Computed values

Calculations on rhombohedral PtZnBa3O6 [R-3c] with HSE06 yield a calculated minimum direct band gap of 4.39 eV, a bandgap calculated with spin–orbit coupling (SOC) of 4.20 eV and a calculated minimum direct band gap with spin-orbit coupling of 4.26 eV.
Calculations on orthorhombic RhFeZnO4 [Imma] with GW (G0W0@r2SCAN) yield a calculated minimum direct band gap of 1.93 eV, a bandgap calculated with spin–orbit coupling (SOC) of 1.93 eV, a quasiparticle renormalization factor Z at the VBM of 0.71 and a quasiparticle weight at the conduction band minimum of 0.64.
Calculations on monoclinic NbRuCa2O6 [P21/m] with HSE06 yield a calculated minimum direct band gap of 1.57 eV.
With HSE06, we obtain for monoclinic La2NaKBr8 [P2/m] a calculated minimum direct band gap of 4.76 eV, a bandgap calculated with spin–orbit coupling (SOC) of 4.63 eV and a calculated minimum direct band gap with spin-orbit coupling of 4.63 eV.
Calculations on Zn2GaPN4 [I-4] with HSE06 yield a calculated minimum direct band gap of 4.41 eV and a bandgap calculated with spin–orbit coupling (SOC) of 3.87 eV.
With HSE06, we obtain for orthorhombic WBa2O5 [Pnma] a calculated minimum direct band gap of 4.33 eV, a bandgap calculated with spin–orbit coupling (SOC) of 4.25 eV and a calculated minimum direct band gap with spin-orbit coupling of 4.30 eV. Experiment gives it a band gap of 3.9 eV (powder, UV-vis diffuse reflectance).
Calculations on monoclinic CdK2PH [P21/m] with HSE06 yield a calculated minimum direct band gap of 2.10 eV and a bandgap calculated with spin–orbit coupling (SOC) of 2.06 eV.
With HSE06, we obtain for monoclinic Sr2TiO9P2 [Cc] a calculated minimum direct band gap of 4.54 eV and a bandgap calculated with spin–orbit coupling (SOC) of 4.54 eV.
Calculations on monoclinic Pd2CoF9 [C2] with HSE06 yield a calculated minimum direct band gap of 0.88 eV.
Calculations on monoclinic KSb5S8 [Pc] (at the r2SCAN+rVV10 geometry) with PBE0 yield a calculated minimum direct band gap of 2.86 eV. Experiment gives it an optical gap of 1.82 eV (crystalline).
Calculations on Li2ThTe3 [C2/m] with HSE06 yield a calculated minimum direct band gap of 1.85 eV, a bandgap calculated with spin–orbit coupling (SOC) of 1.67 eV and a calculated minimum direct band gap with spin-orbit coupling of 1.79 eV.
Calculations on monoclinic BaK2I4 [C2/m] with HSE06 yield a calculated minimum direct band gap of 4.64 eV, a bandgap calculated with spin–orbit coupling (SOC) of 4.23 eV and a calculated minimum direct band gap with spin-orbit coupling of 4.44 eV.
With HSE06, we obtain for half-Heusler PtHfGe a calculated minimum direct band gap of 1.98 eV, a bandgap calculated with spin–orbit coupling (SOC) of 1.38 eV and a calculated minimum direct band gap with spin-orbit coupling of 1.82 eV.
Calculations on monoclinic Al10PdBa3O20 [C2/m] with HSE06 yield a calculated minimum direct band gap of 3.99 eV and a bandgap calculated with spin–orbit coupling (SOC) of 3.97 eV.
Calculations on monoclinic HfS3 [P21/m] with GW (G0W0@r2SCAN) yield a calculated minimum direct band gap of 2.39 eV, a quasiparticle renormalization factor Z at the VBM of 0.77, a quasiparticle weight at the conduction band minimum of 0.79, a bandgap calculated with spin–orbit coupling (SOC) of 2.34 eV and a calculated minimum direct band gap with spin-orbit coupling of 2.37 eV. As measured, it has a band gap of 2.45 eV (monoclinic P2_1/m, single crystal, UV-VIS absorption). As measured, HfS3 (monoclinic ZrSe3-type, P21/m) has a smallest direct gap of 2.3 eV (nanostructure, UV-vis-NIR absorption).
With HSE06, we obtain for monoclinic PbGe3S4 [Pm] a calculated minimum direct band gap of 1.82 eV, a bandgap calculated with spin–orbit coupling (SOC) of 1.05 eV and a calculated minimum direct band gap with spin-orbit coupling of 1.75 eV.
With r2SCAN, we obtain for triclinic CrRa2N3 [P-1] a calculated minimum direct band gap of 0.89 eV and a bandgap calculated with spin–orbit coupling (SOC) of 0.86 eV.
With HSE06, we obtain for K2NaH3 [P-3m1] a calculated minimum direct band gap of 4.59 eV and a bandgap calculated with spin–orbit coupling (SOC) of 4.47 eV.
Calculations on monoclinic SrIBr [C2/m] with r2SCAN+rVV10 yield a calculated minimum direct band gap of 4.60 eV and a bandgap calculated with spin–orbit coupling (SOC) of 4.30 eV. Measurements on SrIBr (Pnma) find an optical gap of 5.7 eV (78 K).
Calculations on tetragonal B2CS [I-42d] with HSE06 yield a calculated minimum direct band gap of 2.22 eV and a bandgap calculated with spin–orbit coupling (SOC) of 2.21 eV.
Calculations on SrSnSe2 [P21/m] with HSE06 yield a calculated minimum direct band gap of 0.96 eV, a bandgap calculated with spin–orbit coupling (SOC) of 0.88 eV and a calculated minimum direct band gap with spin-orbit coupling of 0.92 eV.
With HSE06, we obtain for monoclinic CuBa2Si2O7 [C2/c] a calculated minimum direct band gap of 3.97 eV.
Calculations on rhombohedral ZrH2Po [R3m] with HSE06 yield a calculated minimum direct band gap of 1.03 eV, a bandgap calculated with spin–orbit coupling (SOC) of 0.18 eV and a calculated minimum direct band gap with spin-orbit coupling of 0.58 eV.
Calculations on trigonal Nb6Mg3O11 [P-3m1] with HSE06 yield a calculated minimum direct band gap of 1.69 eV and a bandgap calculated with spin–orbit coupling (SOC) of 1.20 eV.
With HSE06, we obtain for triclinic C16H16CoN2O4 [P-1] a calculated minimum direct band gap of 2.93 eV.
With HSE06, we obtain for Rb2BrCl [R-3m] a calculated minimum direct band gap of 5.71 eV, a bandgap calculated with spin–orbit coupling (SOC) of 5.55 eV and a calculated minimum direct band gap with spin-orbit coupling of 5.55 eV.
Calculations on monoclinic SrP3 [C2/m] with HSE06 yield a calculated minimum direct band gap of 0.96 eV.
With HSEsol, we obtain for spinel In2CdS4 a calculated minimum direct band gap of 2.43 eV. In experiments on it, the smallest direct gap is 2.62 eV (300 K, absorption).
Calculations on trigonal Ga3Pb3SbSi2O14 [P321] with r2SCAN yield a calculated minimum direct band gap of 3.65 eV and a bandgap calculated with spin–orbit coupling (SOC) of 3.15 eV.
With HSE06, we obtain for monoclinic ScRbGeS4 [P21/m] a calculated minimum direct band gap of 2.72 eV and a bandgap calculated with spin–orbit coupling (SOC) of 2.70 eV.
With GW (G0W0@r2SCAN), we obtain for LaAgOS [P4/nmm] a calculated minimum direct band gap of 2.47 eV, a quasiparticle renormalization factor Z at the VBM of 0.77, a quasiparticle weight at the conduction band minimum of 0.80, a bandgap calculated with spin–orbit coupling (SOC) of 2.46 eV and a calculated minimum direct band gap with spin-orbit coupling of 2.46 eV.
Calculations on monoclinic SiTeS [P21/c] with HSE06 yield a calculated minimum direct band gap of 2.48 eV and a bandgap calculated with spin–orbit coupling (SOC) of 2.37 eV.